Measurements on NaN3 (R-3m) find a standard entropy of 96.86 J/(mol K) (298 K). At the r²SCAN, harmonic level, NaN3 (I4/mcm) shows a ratio of the lowest phonon gap's upper edge to its lower (1 if there is no gap) by r2SCAN of 2.24, a zero-point energy by r2SCAN of 95.9 meV per atom and a vibrational entropy at 298 K by r2SCAN of 91.2 J/(mol K).

According to DFT (r2SCAN), Nb3Ru3Pd2 (Pmmm) has an energy above hull of 99 meV/atom, a cohesive energy of 6.05 eV/atom, a states at Fermi level of 0.78 per eV per atom, an unenhanced Sommerfeld coefficient of 14.72 mJ/(mol K²) and a density of 10.76 g/cm³.

At the PET-OMAD-S (machine-learned potential) level, PbSnSSe (Pmm2) shows a lowest optical phonon at the zone centre (negative if imaginary) of 35.64 cm⁻¹, a mean linear thermal expansion coefficient at 300 K of 15.69 10⁻⁶/K, a mean Grüneisen parameter at 300 K of 1.280, a heat capacity at constant pressure at 300 K of 99.12 J/(mol K) and an entropy at 298.15 K of 186.96 J/(mol K).

At the DFT (r2SCAN) level, HfZrFeIr (F-43m) shows an energy above hull of 55 meV/atom, a cohesive energy of 6.56 eV/atom, a states at Fermi level of 0.39 per eV per atom, an unenhanced Sommerfeld coefficient of 3.68 mJ/(mol K²), a density of 12.67 g/cm³ and a formation energy with spin-orbit coupling of -0.603 eV/atom.

According to PBEsol+DMFT, Ti2CuPd5 (I4/mmm) (-3.6% biaxial strain in the (001) plane) has an electronic heat capacity coefficient γ of 39.368 mJ/(mol K²).

According to PBEsol+DMFT, Co3PdNi (Cmcm) has an electronic heat capacity coefficient γ of 81.70 mJ/(mol K²).

At the DFT (r2SCAN) level, La2Pd21Si6 (Fm-3m) shows an energy above hull of 0.0 meV/atom, a cohesive energy of 4.94 eV/atom, a states at Fermi level of 0.46 per eV per atom, an unenhanced Sommerfeld coefficient of 31.0 mJ/(mol K²) and a density of 9.74 g/cm³.

According to DFT (r2SCAN), CsSn (P-43n) has a vibrational entropy (50 K) of 34.4 J/(mol K), a vibrational entropy (100 K) of 63.0 J/(mol K), a vibrational entropy (200 K) of 95.6 J/(mol K), a vibrational entropy (298 K) of 115.2 J/(mol K), a vibrational entropy (600 K) of 149.8 J/(mol K) and a vibrational entropy (1000 K) of 175.2 J/(mol K).

According to DFT-PBEsol, YScSb2 (R-3m) has a lowest optical phonon at the zone centre (negative if imaginary) of 122.9 cm⁻¹, a mean linear thermal expansion coefficient at 300 K of 10.46 10⁻⁶/K, a mean Grüneisen parameter at 300 K of 1.433, a heat capacity at constant pressure at 300 K of 97.48 J/(mol K) and an entropy at 298.15 K of 149.96 J/(mol K).

According to r²SCAN, harmonic, Ni13Pd2 (P-1) has a ratio of the lowest phonon gap's upper edge to its lower (1 if there is no gap) by r2SCAN of 1, a zero-point energy by r2SCAN of 34.1 meV per atom and a vibrational entropy at 298 K by r2SCAN of 470 J/(mol K).

At the PBEsol+DMFT level, α-TiPt (+4.5% uniaxial strain along [010]) shows an electronic heat capacity coefficient γ of 7.398 mJ/(mol K²).

According to DFT (r2SCAN), Ti6In2N (P-3m1) has an energy above hull of 0.0 meV/atom, a cohesive energy of 4.85 eV/atom, a states at Fermi level of 0.59 per eV per atom, an unenhanced Sommerfeld coefficient of 12.51 mJ/(mol K²) and a density of 6.00 g/cm³.

At the PBEsol+DMFT level, Co5Ir (P4/mmm) shows an electronic heat capacity coefficient γ of 75.60 mJ/(mol K²).

According to r²SCAN+rVV10, La2AcS3 (Immm) has an energy above hull of 7 meV/atom, a cohesive energy of 6.00 eV/atom, a states at Fermi level of 0.56 per eV per atom, an unenhanced Sommerfeld coefficient of 7.92 mJ/(mol K²), a density of 6.35 g/cm³ and a formation energy with spin-orbit coupling of -2.410 eV/atom.

At the r²SCAN+rVV10 level, LiAm2Br6 (C2/m) shows an energy above hull of 51 meV/atom, a cohesive energy of 3.64 eV/atom, a states at Fermi level of 0.82 per eV per atom, an unenhanced Sommerfeld coefficient of 17.28 mJ/(mol K²), a density of 5.64 g/cm³ and a formation energy with spin-orbit coupling of -1.880 eV/atom.

At the r²SCAN, harmonic, at constant volume level, Hf2Nb2Fe4Ge3Si4 (I4/mmm) shows a harmonic heat capacity at 298 K by r2SCAN of 336 J/(mol K).

In the lab, ZrB2 (P6/mmm) shows a linear thermal expansion coefficient of 6.8 10⁻⁶/K (AlB2 type), a heat capacity of 48.6 J/(mol K) (298 K) and a standard entropy of 35.94 J/(mol K) (298.15 K, adiabatic calorimetry). According to PET-OMAD-S (machine-learned potential), AlB2-type zirconium diboride (ZrB2) (P6/mmm) has a mean linear thermal expansion coefficient at 300 K of 5.997 10⁻⁶/K, a mean Grüneisen parameter at 300 K of 1.447, a heat capacity at constant pressure at 300 K of 50.22 J/(mol K) and an entropy at 298.15 K of 38.22 J/(mol K).

According to PBEsol+DMFT, RuNiAl2 (Cmmm) has an electronic heat capacity coefficient γ of 2.364 mJ/(mol K²).

According to DFT (r2SCAN), EuAu2AlSi (P4/nmm) has an energy above hull of 0.0 meV/atom, a cohesive energy of 4.15 eV/atom, a states at Fermi level of 0.50 per eV per atom, an unenhanced Sommerfeld coefficient of 5.85 mJ/(mol K²), a density of 10.07 g/cm³ and a formation energy with spin-orbit coupling of -0.725 eV/atom.

According to DFT (r2SCAN), Sr3Al (Cmcm) has an energy above hull of 47 meV/atom, a cohesive energy of 2.33 eV/atom, a states at Fermi level of 0.55 per eV per atom, an unenhanced Sommerfeld coefficient of 5.24 mJ/(mol K²) and a density of 2.74 g/cm³.

At the DFT (r2SCAN) level, FeNiGa2 (P4/mmm) shows an energy above hull of 112 meV/atom, a cohesive energy of 3.95 eV/atom, a states at Fermi level of 0.44 per eV per atom, an unenhanced Sommerfeld coefficient of 4.16 mJ/(mol K²) and a density of 8.47 g/cm³.

According to r²SCAN+U+rVV10, Cu5PuBr12 (C2/m) has an energy above hull of 30 meV/atom, a states at Fermi level of 0.28 per eV per atom, an unenhanced Sommerfeld coefficient of 11.9 mJ/(mol K²), a density of 5.46 g/cm³ and a formation energy with spin-orbit coupling of -0.767 eV/atom.

At the DFT (r2SCAN) level, Y6ZrO12 (R-3) shows a vibrational entropy (50 K) of 17 J/(mol K), a vibrational entropy (100 K) of 82 J/(mol K), a vibrational entropy (200 K) of 243 J/(mol K), a vibrational entropy (298 K) of 384 J/(mol K), a vibrational entropy (600 K) of 678 J/(mol K) and a vibrational entropy (1000 K) of 912 J/(mol K).

At the DFT (r2SCAN) level, Y4Ni4Al (C2/m) shows an energy above hull of 11 meV/atom, a cohesive energy of 4.74 eV/atom, a states at Fermi level of 0.79 per eV per atom, an unenhanced Sommerfeld coefficient of 16.74 mJ/(mol K²) and a density of 5.88 g/cm³.